First-principles data

HSE06 gives quartz-type germanium dioxide a heat of formation of -1.69 eV atom⁻¹. Experiment gives GeO2 (P3121) a formation enthalpy of -550 kJ/mol (298 K, thermochemical tables).

BEEF-vdW gives A15 vanadium-gallium a heat of formation of -0.16 eV atom⁻¹.

r2SCAN gives CuAgHgSnSe4 (I-4, No. 82) a heat of formation of -0.32 eV atom⁻¹.

r2SCAN gives the Hf-Ga-Al compound HfGa4Al (P2_1/m, No. 11) a heat of formation of -0.18 eV atom⁻¹.

r2SCAN gives the Sr-Pd-Al compound SrPdAl11 (C2/m, No. 12) a heat of formation of -0.21 eV atom⁻¹.

r2SCAN+D3(BJ) predicts that PN2Cl5 (P1, No. 1) has a heat of formation of -0.58 eV atom⁻¹.

PBEsol predicts that the La-Zn-Ga compound LaZnGa (P6_3/mmc, No. 194) has a heat of formation of -0.53 eV atom⁻¹.

r2SCAN+rVV10 predicts that Cs3AtCl2 (P-3m1, No. 164) has a heat of formation of -2.05 eV atom⁻¹.

r2SCAN predicts that YAgSn3 (Pbcm) has a heat of formation of -0.32 eV atom⁻¹.

r2SCAN+U predicts that the barium gadolinium molybdenum oxide Ba2GdMoO6 (C2/m, No. 12) has a heat of formation of -3.04 eV atom⁻¹.

PBEsol gives Cr3Si-type V3Pt a heat of formation of -0.45 eV atom⁻¹.

r2SCAN gives the Ti-Cu compound TiCu3 (Pmmn, No. 59) a heat of formation of -0.10 eV atom⁻¹.

PBEsol predicts that Y3ScGeBiSe2 (Pm, No. 6) has a heat of formation of -1.36 eV atom⁻¹.

r2SCAN predicts that MgHF (Pmn2_1, No. 31) has a heat of formation of -2.03 eV atom⁻¹.

r2SCAN+rVV10 predicts that C14H14CuN8O12 (P-1, No. 2) has a heat of formation of -0.28 eV atom⁻¹.

MS1 predicts that the zinc nitride ZnN6 (C2, No. 5) (remark: doubtful: it includes the strain energy of another functional's geometry) has a heat of formation of 0.53 eV atom⁻¹. Experiment gives ZnN6 (phase not stated) a formation enthalpy of 50.8 kcal/mol.

PBEsol gives Ti2V5Al (P4/mmm) a heat of formation of 0.02 eV atom⁻¹.

r2SCAN+rVV10 predicts that Hg3TeCl4 (Pbca, No. 61) has a heat of formation of -0.74 eV atom⁻¹.

OFR2 gives WPt3 (Pm-3m) a heat of formation of -0.03 eV atom⁻¹.

PBEsol gives CaAl2S4 (I422) a heat of formation of -1.40 eV atom⁻¹.

r2SCAN+rVV10 gives the scandium zirconium telluride ScZr4Te8 (R-3m, No. 166) a heat of formation of -1.12 eV atom⁻¹.

r2SCAN predicts that the scandium hafnium titanium nitride Sc3HfTiN4 (C2/m, No. 12) has a heat of formation of -1.86 eV atom⁻¹.

r2SCAN+rVV10 predicts that the potassium gallium antimonide K2GaSb2 (Pnma, No. 62) has a heat of formation of -0.53 eV atom⁻¹.

r2SCAN predicts that copper indium diselenide (CuInSe2) (P3m1, No. 156) has a heat of formation of -0.49 eV atom⁻¹. In the lab, CuInSe2 (I-42d) shows a formation enthalpy of -200 kJ/mol, or -0.52 eV/atom.

r2SCAN gives the Sc-Mg-Zr compound Sc3MgZr2 (P4/mmm, No. 123) a heat of formation of 0.00 eV atom⁻¹.

HSE06 predicts that In5P2As2Sb (Cm, No. 8) (remark: doubtful: it includes the strain energy of another functional's geometry) has a heat of formation of -0.30 eV atom⁻¹.

r2SCAN+rVV10 gives C11H10CrO3 (P2_1/m, No. 11) a heat of formation of -0.27 eV atom⁻¹.

OFR2 predicts that Au2Ga (Fm-3m) has a heat of formation of -0.11 eV atom⁻¹.

r2SCAN gives the Pa-Be compound PaBe13 (Fm-3c, No. 226) a heat of formation of -0.14 eV atom⁻¹.

r2SCAN predicts that the nickel aluminum germanide Ni4AlGe3 (Cm, No. 8) has a heat of formation of -0.32 eV atom⁻¹.

r2SCAN predicts that the nickel gallium sulfide Ni9Ga2S2 (I-4m2, No. 119) has a heat of formation of -0.33 eV atom⁻¹.

r2SCAN gives the Sc-Ti-Ga compound ScTi5Ga6 (C2/m, No. 12) a heat of formation of -0.52 eV atom⁻¹.